BaCuO2(O2) (space group P-1) by r²SCAN and HSE06 -> high-frequency dielectric constant 4.09, vibrational part of the static dielectric constant 5.03, refraction index 2.02, birefringence 0.587, below-gap reflectance 0.114, electronic dipole polarizability 10.9 Å³ per formula unit
La2SbS (space group C2/m) by DFT (r2SCAN) -> atomic volume 30.8 Å³ per atom
Ca3N2 (space group P-3m1), +2.4% biaxial strain in the (10-10) plane, other dimensions held by SOGGA -> min. optical phonon freq. at Γ (imag. as negative) 104.3 cm-1
Mn5Sb2 (space group Ibam) by DFT (r2SCAN) -> atomic volume 16.8 Å³ per atom
hexagonal Nb5N6(10-10) on top of cubic Si(100) by r²SCAN+rVV10 with HSE06 band edges (remark: this method failed a lab check: a barrier's change between two metals on one substrate) -> n-type Schottky barrier height 0.47 eV, p-type Schottky barrier height 0.65 eV
amorphous silicon aluminum barium oxynitride (Al/(Si+Al+Ba) = 0.4, Ba/(Si+Al+Ba) = 0.07, N/(N+O) = 0.1) by DFT (r2SCAN) (remark: a learned potential made the glass) -> total dielectric constant (electronic + ionic) 6.741
Ba2IrO6 (space group P63mc) by DFT (r2SCAN) -> unscreened plasma frequency 0.63 eV, rms Fermi velocity ⟨v_F²⟩^(1/2) 0.88 ×10⁵ m/s, interconnect figure of merit ρλ 118 ×10⁻¹⁶ Ω m², minimum plasma frequency 0.50 eV, maximum plasma energy ħω_p 0.69 eV, ρλ product along the best axis 103 ×10⁻¹⁶ Ω m²
SrSiTeO6 (space group P312) by hybrid DFT (HSE06) -> high-frequency dielectric constant 3.04, refraction index 1.74, birefringence 0.133, below-gap reflectance 0.074, electronic dipole polarizability 11.2 Å³ per formula unit
Co3Zn (space group R-3m) by DFT (LDA) -> net magnetic moment μ 1.05 μB per atom
Si2N2O (space group Cmc21), F on O's site next to F on O's site by hybrid DFT (HSE06) -> complex binding energy (energy released on pairing) for (F_{O}-F_{O})^•• from F_{O}^• + F_{O}^• -0.47 eV, complex binding energy (energy released on pairing) for (F_{O}-F_{O})^× from F_{O}′ + F_{O}^• 0.71 eV, complex binding energy (energy released on pairing) for (F_{O}-F_{O})′′ from F_{O}′ + F_{O}′ -0.48 eV
Ti4In3 (space group P6/mmm) by DFT-PBEsol -> min. optical phonon freq. at Γ (imag. as negative) 58.20 cm-1
Sn3P2Se6 (space group P-3) by r²SCAN+rVV10 -> wavelength at the reflectance minimum 660 nm, R at the reflectance dip 38 %
orthorhombic MgGeN2 by the study of doping limits (r²SCAN+rVV10, against HSE06's band edges) -> n-type dopability limit below the conduction-band minimum (CBM) 0.64 eV, p-type pinning level E_pin − E_VBM 1.13 eV, larger of the n-type and p-type doping limits 1.13 eV
AgCdHgGaTe4 (space group I-4) by DFT (LDA) -> polycrystalline shear wave velocity 1.606 km/s, Debye temperature ΘD from the average sound velocity 170.1 K
CsK2Sc(PO4)2 (space group P-3m1), holes by HSE06 with spin–orbit coupling -> absolute Seebeck coefficient S(T = 600 K) at doping level N = 1e+18 cm⁻³ 827 uV/K, absolute Seebeck coefficient S(T = 600 K) at doping level N = 1e+19 cm⁻³ 628 uV/K, absolute Seebeck coefficient S(T = 600 K) at doping level N = 1e+20 cm⁻³ 430 uV/K, absolute Seebeck coefficient S(T = 600 K) at doping level N = 1e+21 cm⁻³ 231 uV/K
Ni5RhZn4 (space group P4/mmm) by DFT (r2SCAN) -> bulk resistivity times mean free path along the axis where the product is largest 11.4 ×10⁻¹⁶ Ω m², current spin polarization 27 %
MnFeN2 (space group R3m) by DFT (r2SCAN) -> Weiss temperature θW -1860 K
YCu3Co4O12 (space group Im-3) by r²SCAN+U -> ΔHf -1.33 eV/atom
CsCaCrCl6 (space group P312) by r²SCAN+U+rVV10 -> avg. Bader charge (Cs) 0.90 e, avg. Bader charge (Ca) 1.59 e, avg. Bader charge (Cr) 1.68 e, avg. Bader charge (Cl) -0.70 e
VMoNi6 (space group Pmm2) by DFT (r2SCAN) -> lightness in the CIE L*a*b* color space 86, a* -1, CIELAB b* -2, CIE 1976 a,b chroma 3
C10H9ClO2 (space group P-1) by r²SCAN+rVV10 shifted to the HSE06 gap -> computed absorption edge offset above Eg 0.06 eV, direct absorption onset at α = 10 μm⁻¹ 3.56 eV, coefficient of direct absorption for 589 nm light 0.00 per μm, theoretical maximum power conversion efficiency of a 0.5 μm thick solar cell from direct absorption 1.0 %
Cu2O(SeO3) (space group C2/m) by r²SCAN+U -> mass per unit volume 4.36 g/cm3, ΔE vs. competing phases 65 meV per atom
Zr3GaN(001) surface (space group Cmcm), top layer ZrGa, then Zr by DFT (r2SCAN) -> work function φ 3.89 eV
Ga2GeTe (space group I-42d), +3% biaxial strain in the (001) plane by DFT (r2SCAN) -> min. optical phonon freq. at Γ (imag. as negative) 62.82 cm-1
Sr2Ca2Mn3FeO12 (space group Pm) by r²SCAN+U -> ΔHf -2.43 eV/atom
β′-TaRu(111) on top of trigonal AgScSe2(10-10) by r²SCAN+rVV10 with HSE06 band edges (remark: this method failed a lab check: a barrier's change between two metals on one substrate) -> n-type Schottky barrier height 0.874 eV, p-type Schottky barrier height 0.477 eV
KFe2As2 (space group I4/mmm) by DFT (r2SCAN) -> ΔHf -0.40 eV/atom
Mg4Sn (space group Imma) by DFT (r2SCAN) -> bulk resistivity times mean free path along the axis where the product is largest 18.9 ×10⁻¹⁶ Ω m²
Sc2W3O12 (space group Pbcn) by DFT (r2SCAN) -> electron polaron coupling constant α 3.69, Eb (electron polaron) 275 meV, Fröhlich polaron coupling constant for holes 6.95, mean energy of the longitudinal polar phonons 71 meV
fct CoPt by r²SCAN+rVV10 -> atomic volume 13.2 Å³ per atom; vs experiment: volume = 13.34 Å³/atom (diffraction)
Ag3GeTe3 (space group R-3), temperature: 300 by Boltzmann equation in PET-MAD, on a structure that the potential relaxed and DFT didn't -> phonon ⟨Γ/ω⟩ at 300 K (MLIP, BTE) 13.82 %
CaInGe2Te4(01-18) surface (space group R-3m) by DFT (r2SCAN) -> surface formation energy 0.25 J/m²